Computed values

compound, symmetry, case, method, result, measured
CsCl-type ScRu, -, -, PET-OMAD-S (machine-learned potential), mean coefficient of linear thermal expansion at T = 300 K 8.966 ppm/°C; Grüneisen constant γ at 300 K 1.550; heat capacity Cp at 300 K 47.28 J/(mol K); entropy (298.15 K) 62.30 J/(mol K), -
RuRhSb2, "P21/m, #11", element: Sb, "r²SCAN+rVV10, harmonic, at constant volume", lattice specific heat at 298 K in the harmonic approximation (r2SCAN) 94.4 J/(mol K), -
ScZrGaN, "P63mc, #186", -, "PBEsol, quasi-harmonic to first order, at constant pressure", molar heat capacity Cp at 300 K using the PBEsol functional 86.8 J/(mol K), -
LaTeBr, "P4/nmm, #129", -, "a learned potential, quasi-harmonic to first order, at constant pressure, on a structure that the potential relaxed and DFT didn't", Cp at 300 K (MLIP) 74.7 J/(mol K), -
Ga2PSb, P-4m2, -, PBEsol, entropy (298.15 K) 131.40 J/(mol K), -
thortveitite (Sc2Si2O7), C2/m, -, PET-OMAD-S (machine-learned potential), softest optical mode frequency at q = 0 (negative if unstable) 133.8 1/cm; mean coefficient of linear thermal expansion at T = 300 K 1.729 ppm/°C; Grüneisen constant γ at 300 K 0.342; heat capacity Cp at 300 K 186.2 J/(mol K); entropy (298.15 K) 167.3 J/(mol K), "linear thermal expansion coefficient 5.4 10⁻⁶/K (polycrystal, 295 to 1523 K, dilatometry up to 1250 °C)"
CsRbPdP2, Cmcm, element: Rb, "r²SCAN+rVV10, harmonic", r2SCAN ratio of the top to the bottom of the first phonon gap (1 if gapless) 1.44; DFT-r2SCAN zero point energy 27.4 meV per atom; phonon entropy at 298 K calculated with r2SCAN 208.5 J/(mol K); Rb phonon band center from r2SCAN 68 1/cm; r²SCAN average force constant of rubidium 26 N/m; 1D u_rms(Rb) at 0 K (r2SCAN) 0.0571 angstrom, -
SmCo2C2, "I4/mmm, #139", -, "PBEsol, harmonic", top-to-bottom frequency ratio of the lowest-lying gap in the PBEsol phonon spectrum (1 when there is no gap) 1.19; PBEsol zero-point energy 62.3 meV per atom; vibrational entropy at 298 K (PBEsol) 105.0 J/(mol K), -
rock-salt BaSe, Fm-3m, -, PBEsol, mean coefficient of linear thermal expansion at T = 300 K 13.89 ppm/°C; Grüneisen constant γ at 300 K 1.453; heat capacity Cp at 300 K 49.84 J/(mol K); entropy (298.15 K) 91.26 J/(mol K), standard entropy 89.6 J/(mol K) (298 K)
BaN2, "I4/mmm, #139", -, "a learned potential, harmonic, at constant volume, on a structure that the potential relaxed and DFT didn't", "constant-volume heat capacity CV at 298 K (MLIP, harmonic approximation) 60.0 J/(mol K)", -
ordered K2Se0.5S0.5, "P4/mmm, #123", -, PBEsol, mean coefficient of linear thermal expansion at T = 300 K 26.41 ppm/°C; Grüneisen constant γ at 300 K 1.311; heat capacity Cp at 300 K 75.03 J/(mol K); entropy (298.15 K) 124.86 J/(mol K), -
ZrNbSi, "I4/mmm, #139", -, "PBEsol, quasi-harmonic to first order, at constant pressure, with the electrons' part, if any", molar heat capacity Cp at 300 K using the PBEsol functional 68.7 J/(mol K), -